Calculated properties

Compound	Space group	System	Method	Result	observed
RuSi2	P4/mmm	-	PBEsol+DMFT	electronic heat capacity coefficient γ 1.929 mJ/(mol K²)	-
Y<sub>2</sub>Cu<sub>2</sub>Se	R-3m, #166	-	DFT (r2SCAN)	energy above hull 18 meV/atom; cohesive energy 4.66 eV/atom; states at Fermi level 0.56 per eV per atom; unenhanced Sommerfeld coefficient 6.55 mJ/(mol K²); density 6.04 g/cm³	-
RbReO<sub>4</sub>	I4<sub>1</sub>/a, #88	-	DFT (r2SCAN)	vibrational entropy (50 K) 33.6 J/(mol K); vibrational entropy (100 K) 75.6 J/(mol K); vibrational entropy (200 K) 135.6 J/(mol K); vibrational entropy (298 K) 178.2 J/(mol K); vibrational entropy (600 K) 266.4 J/(mol K); vibrational entropy (1000 K) 337.8 J/(mol K)	standard entropy 167 J/(mol K) (298 K)
LaScPt2Cu	I-4m2	-	DFT (r2SCAN)	energy above hull 64 meV/atom; cohesive energy 5.62 eV/atom; states at Fermi level 0.47 per eV per atom; unenhanced Sommerfeld coefficient 5.50 mJ/(mol K²); density 10.44 g/cm³; formation energy with spin-orbit coupling -0.951 eV/atom	-
IrCo<sub>2</sub>Ni<sub>2</sub>Al<sub>5</sub>	R3m, #160	-	PBEsol+DMFT	electronic heat capacity coefficient γ 24.97 mJ/(mol K²)	-
Ni<sub>3</sub>Ge	I4/mmm, #139	-	DFT (r2SCAN)	energy above hull 44 meV/atom; cohesive energy 4.66 eV/atom; states at Fermi level 0.54 per eV per atom; unenhanced Sommerfeld coefficient 5.04 mJ/(mol K²); density 9.35 g/cm³	-
HfTiMoRh	P4mm, #99	-	DFT (r2SCAN)	energy above hull 46 meV/atom; cohesive energy 6.05 eV/atom; states at Fermi level 0.78 per eV per atom; unenhanced Sommerfeld coefficient 7.36 mJ/(mol K²); density 10.75 g/cm³; formation energy with spin-orbit coupling -0.522 eV/atom	-
NiGeSe	P2<sub>1</sub>/c, #14	-	DFT (r2SCAN)	energy above hull 0.0 meV/atom; cohesive energy 4.01 eV/atom; states at Fermi level 0.13 per eV per atom; unenhanced Sommerfeld coefficient 0.93 mJ/(mol K²); density 6.98 g/cm³	-
ThCr2Si2-type Co2PrP2	-	-	DFT (r2SCAN)	energy above hull 1 meV/atom; states at Fermi level 0.47 per eV per atom; unenhanced Sommerfeld coefficient 5.55 mJ/(mol K²); density 6.91 g/cm³; net moment without 4f moments 1.71 μB per formula unit	-
NiAg<sub>2</sub>In<sub>3</sub>	P3m1, #156	-	PBEsol+DMFT	electronic heat capacity coefficient γ 8.196 mJ/(mol K²)	-
LaAsO	P2<sub>1</sub>/m, #11	-	DFT (r2SCAN)	energy above hull 20 meV/atom; cohesive energy 5.73 eV/atom; states at Fermi level 0.14 per eV per atom; unenhanced Sommerfeld coefficient 0.99 mJ/(mol K²); density 6.14 g/cm³	-
SrInCuS3	Cmcm	-	DFT (r2SCAN)	lowest optical phonon at the zone centre (negative if imaginary) 41.12 cm⁻¹; mean linear thermal expansion coefficient at 300 K 18.63 10⁻⁶/K; mean Grüneisen parameter at 300 K 1.768; heat capacity at constant pressure at 300 K 145.20 J/(mol K); entropy at 298.15 K 217.98 J/(mol K)	-
CaFe2C2	Fddd	-	DFT (r2SCAN)	energy above hull 123 meV/atom; cohesive energy 5.35 eV/atom; states at Fermi level 0.24 per eV per atom; unenhanced Sommerfeld coefficient 2.80 mJ/(mol K²); density 5.32 g/cm³	-
WC-type MoP	-	-	PBEsol+DMFT	electronic heat capacity coefficient γ 2.006 mJ/(mol K²)	Sommerfeld coefficient 2.38 mJ/(mol K²) (from the heat capacity, on a single crystal)
La8Ir3PTe4	R-3m	-	r²SCAN+rVV10	energy above hull 31 meV/atom; cohesive energy 5.82 eV/atom; states at Fermi level 0.63 per eV per atom; unenhanced Sommerfeld coefficient 23.8 mJ/(mol K²); density 7.64 g/cm³; formation energy with spin-orbit coupling -1.411 eV/atom	-
LuCoPO	P4/nmm, #129	+1.5% biaxial strain in (001), no Poisson relaxation	PBEsol+DMFT	electronic heat capacity coefficient γ 8.864 mJ/(mol K²)	-
Ca<sub>2</sub>YPt	Amm2, #38	-	DFT (r2SCAN)	energy above hull 75 meV/atom; cohesive energy 4.11 eV/atom; states at Fermi level 0.64 per eV per atom; unenhanced Sommerfeld coefficient 6.00 mJ/(mol K²); density 4.68 g/cm³; formation energy with spin-orbit coupling -0.602 eV/atom	-
MnIn<sub>2</sub>F<sub>8</sub>	C2/m, #12	-	r²SCAN+U	isochoric heat capacity (50 K) 52 J/(mol K); isochoric heat capacity (100 K) 121 J/(mol K); isochoric heat capacity (200 K) 202 J/(mol K); isochoric heat capacity (298 K) 235 J/(mol K); isochoric heat capacity (600 K) 263 J/(mol K); isochoric heat capacity (1000 K) 271 J/(mol K)	-
NbGe	Pnma, #62	-	r²SCAN, harmonic, at constant volume	harmonic heat capacity at 298 K by r2SCAN 47.2 J/(mol K)	-
Ca<sub>2</sub>S	R-3m, #166	-	r²SCAN+rVV10	energy above hull 61 meV/atom; cohesive energy 4.10 eV/atom; states at Fermi level 0.37 per eV per atom; unenhanced Sommerfeld coefficient 2.58 mJ/(mol K²); density 2.10 g/cm³	-
Ti<sub>6</sub>BN<sub>3</sub>	P2<sub>1</sub>/m, #11	-	DFT (r2SCAN)	energy above hull 98 meV/atom; cohesive energy 6.23 eV/atom; states at Fermi level 0.51 per eV per atom; unenhanced Sommerfeld coefficient 12.0 mJ/(mol K²); density 4.96 g/cm³	-
Mn<sub>5</sub>Ga<sub>3</sub>	Cmmm, #65	-	DFT (r2SCAN)	energy above hull 25 meV/atom; cohesive energy 3.26 eV/atom; states at Fermi level 0.58 per eV per atom; unenhanced Sommerfeld coefficient 10.96 mJ/(mol K²); density 7.10 g/cm³	-
YAsTe	Pnma, #62	-	r²SCAN+rVV10	vibrational entropy (50 K) 12.0 J/(mol K); vibrational entropy (100 K) 40.8 J/(mol K); vibrational entropy (200 K) 84.3 J/(mol K); vibrational entropy (298 K) 112.5 J/(mol K); vibrational entropy (600 K) 163.8 J/(mol K); vibrational entropy (1000 K) 201.6 J/(mol K)	-
Ba<sub>2</sub>Au<sub>5</sub>Ga<sub>4</sub>	Fmmm, #69	-	DFT (r2SCAN)	energy above hull 64 meV/atom; cohesive energy 3.50 eV/atom; states at Fermi level 0.43 per eV per atom; unenhanced Sommerfeld coefficient 11.1 mJ/(mol K²); density 9.98 g/cm³; formation energy with spin-orbit coupling -0.553 eV/atom	-
Cu<sub>5</sub>Au<sub>4</sub>Zn<sub>2</sub>	P2/m, #10	-	DFT (r2SCAN)	energy above hull 81 meV/atom; cohesive energy 3.32 eV/atom; states at Fermi level 0.28 per eV per atom; unenhanced Sommerfeld coefficient 7.3 mJ/(mol K²); density 12.99 g/cm³; formation energy with spin-orbit coupling -0.047 eV/atom	-
LaNi<sub>2</sub>P<sub>2</sub>	I4/mmm, #139	-	PBEsol+DMFT	electronic heat capacity coefficient γ 4.865 mJ/(mol K²)	Sommerfeld coefficient 7.4 mJ/(mol K²) (at low temperatures, from the heat capacity, on a polycrystal)
Cr8N	P42/mnm	-	PBEsol+DMFT	electronic heat capacity coefficient γ 30.204 mJ/(mol K²)	-
CaFe2Si2	I4/mmm	-3% uniaxial strain along [001]	PBEsol+DMFT	electronic heat capacity coefficient γ 12.350 mJ/(mol K²)	-
CdZnSn<sub>2</sub>As<sub>4</sub>	I-4, #82	-	r²SCAN+rVV10	vibrational entropy (50 K) 46.4 J/(mol K); vibrational entropy (100 K) 117.6 J/(mol K); vibrational entropy (200 K) 228.0 J/(mol K); vibrational entropy (298 K) 301.6 J/(mol K); vibrational entropy (600 K) 436.8 J/(mol K); vibrational entropy (1000 K) 538.4 J/(mol K)	-
MnAl<sub>5</sub>	P-62m, #189	(10-10)-oriented surface, 8.1 Å slab	PBEsol+DMFT	electronic heat capacity coefficient γ 7.836 mJ/(mol K²)	-
TiTaCo4Ir2	Pmm2	-	PBEsol+DMFT	electronic heat capacity coefficient γ 29.352 mJ/(mol K²)	-
YAgZn	C2/m	-	DFT (r2SCAN)	energy above hull 32 meV/atom; cohesive energy 3.17 eV/atom; states at Fermi level 0.65 per eV per atom; unenhanced Sommerfeld coefficient 4.59 mJ/(mol K²); density 6.97 g/cm³	-